| crystal | symmetry | measured | theory | result |
|---|---|---|---|---|
| Sr₃Fe₂O₅Br₂ | I4/mmm | Néel temperature = 540 K (roughly, from the magnetic susceptibility, on a polycrystal) | DFT (r2SCAN) | Néel transition temperature 541 K; mean-field critical temperature 1160 K; paramagnetic Curie temperature θp -1180 K; spin-wave bandwidth 127 meV; fastest spin-wave speed 46 km s⁻¹; spin-wave velocity along the slowest direction 1.3 km s⁻¹ |
| Zr2FeAu | P4/mmm | - | DFT (r2SCAN) | Néel transition temperature 697 K; mean-field critical temperature 1010 K; paramagnetic Curie temperature θp 887 K; spin-wave bandwidth 354 meV |